{"compound": "K2MnF5", "space_group": "C2/m", "method": "r2SCAN+U+rVV10", "mass density [g/cm³]": 2.69, "energy above the convex hull of competing phases [meV/atom]": 71, "observed": "K2MnF5 (phase not stated): density 2.985 g/cm³ (298 K)"}
{"compound": "tetragonal Zr2NbCN2", "space_group": "#107", "method": "GGA-PBEsol", "lowest zone-center optical phonon frequency (negative if imaginary) [1/cm]": 163.2}
{"compound": "NaTaN2", "space_group": "R-3m", "method": "r²SCAN", "ε∞": 7.78}
{"compound": "tetragonal Rb2PuO4", "space_group": "#139", "method": "r²SCAN", "calculated Eg [eV]": 0.56}
{"compound": "monoclinic ordered W0.5Mo0.5S2", "space_group": "#8", "system": "isolated sheet, 2 layers", "method": "PET-OMAD-S+D3(BJ) (machine-learned potential)", "cleavage energy Ecl [J m⁻²]": 0.94}
{"compound": "trigonal Ti3Ta2S7", "space_group": "#156", "system": "wavelength: 633, thickness: 10", "method": "r2SCAN+D4, from the optical spectrum", "Drude plasma frequency [eV]": 1.40}
{"compound": "tetragonal LaIrSi3", "space_group": "#107", "system": "compare: mixture", "method": "RPBE", "RPBE equilibrium volume [Å³/atom]": 18.58, "RPBE formation energy [eV/atom]": -0.828, "observed": "volume 17.99 Å³/atom (diffraction)"}
{"compound": "triclinic MnMoO4·H2O", "space_group": "#2", "method": "r2SCAN+U+rVV10", "net spin moment [μB per atom]": 0.00}
{"compound": "trigonal RbAu3S2", "space_group": "#164", "method": "HSE", "V/N [Å³/atom]": 30.9}
{"compound": "hexagonal LaGeSi", "space_group": "#194", "method": "PET-OMAD-S (machine-learned potential)", "ΔHf [eV/atom]": -0.64}
{"compound": "orthorhombic YAlGe", "space_group": "#63", "method": "LDA", "calculated Eg [eV]": 0.00}
{"compound": "tetragonal GaBAs2", "space_group": "#115", "system": "-3.6% uniaxial strain along [110]", "method": "LDA", "V/N [Å³/atom]": 17.2}
{"compound": "rhombohedral ordered Sc0.5In0.25Al0.25N", "space_group": "#166", "method": "RPBE", "calculated direct gap Eg,dir [eV]": 2.183}
{"compound": "La4MgZnSi4", "space_group": "P4/m", "method": "r2SCAN+rVV10", "net spin moment [μB per atom]": 0.00}
{"compound": "cubic RbFePtF6", "space_group": "#216", "method": "r2SCAN+U", "mass density [g/cm³]": 5.25, "energy above the convex hull of competing phases [meV/atom]": 204}
{"compound": "CsCl-type MgLa", "method": "LDA", "mean density of states in a window of roughly ±0.2 eV centred on EF [states/eV per atom]": 0.945, "mean Fermi speed [10⁵ m/s]": 3.985}